Sr2H2ICl (P4mm), gap: HSE06, wavelength: 1064, thickness: 500 / an independent-particle absorption spectrum (r2SCAN, shifted to HSE06's gap) / Abbe no.: 28.1
HfTiCu (I4mm), element: Cu / r2SCAN+rVV10 / electric field gradient V_zz at the Cu site: -4.26 10²¹ V/m² / EFG asymmetry parameter η at Cu: 0.00 / ⁶³Cu nuclear quadrupole coupling constant (NQCC): 22.68 MHz / ⁶³Cu NQR frequency: 11.34 MHz
MgO / LDA / average volume per atom: 9.2 Å³/atom; vs lab value: volume 9.34 Å³/atom (diffraction)
Tl2PbSnTe4 (I-42m) / r2SCAN+rVV10 / calculated band-gap energy: 0.40 eV
CsSb2F7 (Fmm2) / r2SCAN / average volume per atom: 19.9 Å³/atom; vs lab value: CsSb2F7 (C2/c): volume 18.57 Å³/atom (diffraction)
RbIrTe2 (R-3m) / r2SCAN+rVV10 / ρ: 7.66 g cm⁻³ / decomposition energy ΔE_d (compound minus competing phases): 57 meV/atom / cohesion energy: 3.97 eV atom⁻¹
Na4SiS4 (P-42_1c) / r2SCAN / ρ: 2.08 g cm⁻³ / decomposition energy ΔE_d (compound minus competing phases): 9 meV/atom / cohesion energy: 3.57 eV atom⁻¹
Mg3PbS (Pm-3m) / r2SCAN+rVV10 / average volume per atom: 22.4 Å³/atom
FeS2O6F2 (C2), gap: HSE06, wavelength: 589, thickness: 500 / r2SCAN+U with independent particles and HSE06's gap / high-frequency dielectric constant ε_∞ in the independent-particle approximation: 2.43
Mn4AsCl5 (P2/m) / r2SCAN+U+rVV10 / maximum local magnetic moment: 4.26 μ_B / saturation magnetic polarisation J_s: 0.00 T / energy of the lowest non-ferromagnetic order relative to the ferromagnetic state: -129.1 meV per magnetic atom
B2 ScZn / PBEsol / ρ: 5.085 g cm⁻³ / average nearest-neighbor distance: 2.860 Å / lattice constant a: 3.303 Å / average of the 8 shortest interatomic distances from the Sc site: 2.860 Å; vs lab value: a = 3.35 Å (CsCl type, 298 K)
LiAlS2 (Ibam) / PBE / E_form: -1.20 eV atom⁻¹
NiAg (I4_1/amd) / PET-OMat-S (machine-learned potential) / c11: 138.6 GPa / c12: 146.8 GPa / c13: 115.2 GPa / c33: 173.7 GPa / c44: 53.50 GPa
Sr2CrRuO6 (Pmma) / r2SCAN linear response, Monte Carlo / linear-response Néel temperature T_N: 414 K
HfIr2Pt (C2/m) / r2SCAN / ρ: 20.33 g cm⁻³ / decomposition energy ΔE_d (compound minus competing phases): -3 meV/atom / cohesion energy: 7.54 eV atom⁻¹ / D(E_F): 0.38 per eV per atom
LuAuGe (P6_3mc), external pressure of 8 GPa / r2SCAN / average volume per atom: 18.7 Å³/atom; vs lab value: LuAuGe (P63mc) at ambient pressure: volume 19.68 Å³/atom (diffraction)
BiSbTe3 (R3m), sheet, 1 layer / PET-MAD-S 1.6+D3(BJ) (machine-learned potential) / cleavage energy: 0.34 J m-2
LiMgAgZn (F-43m) / r2SCAN / net spin moment: 0.00 μB/atom
Ca3MgTiN4 (P-1) / a learned potential, on a structure that the potential relaxed and DFT didn't / volume of the MLFF-optimized structure without DFT optimization: 14.55 Å³/atom / MLIP formation energy (MLIP-relaxed structure, no DFT relaxation): -1.180 eV atom⁻¹ / machine-learned force field energy above the hull of competing phases (MLFF-optimised geometry, not optimised by DFT): 16 meV/atom
Mg6COF6 (Fm-3m) / r2SCAN / average volume per atom: 11.2 Å³/atom
CaCd2As2 (P-3m1) / PBE / average volume per atom: 24.8 Å³/atom; vs lab value: volume 23.99 Å³/atom (diffraction)
KAgZnS2 (Cmme) / r2SCAN+rVV10 / ρ: 3.90 g cm⁻³ / decomposition energy ΔE_d (compound minus competing phases): 32 meV/atom / cohesion energy: 3.24 eV atom⁻¹
Th2FeNiI (P-6m2) / r2SCAN (remark: the magnetic order is undecided) / maximum local magnetic moment: 2.33 μ_B / saturation magnetic polarisation J_s: 0.15 T / magnitude of the spin polarisation P at the Fermi energy: 35 % / energy of the lowest non-ferromagnetic order relative to the ferromagnetic state: 1 meV per magnetic atom
TiVN2 (R-3m) / PBE / bulk elastic modulus: 274 GPa
GaP with 4×10¹⁴ cm⁻³ Cd at +0.32% strain / VASP (PBEsol) / dopant ionization energy: 61.6 meV / r.m.s. radius: 1.98 nm / temperature of free-carrier freeze-out: 92.8 K
KSrTa2O6 (P4/mmm), wavelength: 633, thickness: 10 / PBE / b*: -26 / chroma: 26 / solar-weighted absorptance of a planar surface: 53 % / luminous transmittance T_lum at a film thickness of 10 nm: 98 % / hyperbolic bandwidth: 0.00 eV
ScZnIn (P6_3mc) / r2SCAN / average volume per atom: 20.1 Å³/atom
wurtzite GaAs (P63mc) / GW (G0W0 from r2SCAN) / calculated band-gap energy: 1.46 eV; vs lab value: GaAs (F-43m): band gap 1.42 eV (300 K, bulk)
L12 LaTl3 (Pm-3m) / PBE / average DOS within approximately ±0.2 eV of the Fermi level: 0.579 states/eV per atom
ordered AlP0.5As0.5 (Cm) / r2SCAN / static dielectric constant ε_0: 9.9
Cr2SeCl8 (C2/m) / r2SCAN+rVV10 / maximum local magnetic moment: 2.71 μ_B / saturation magnetic polarisation J_s: 0.00 T / energy of the lowest non-ferromagnetic order relative to the ferromagnetic state: -2 meV per magnetic atom
Sr3SnSe4 (R3m) / r2SCAN / electronic contribution to the dielectric constant from r2SCAN: 7.18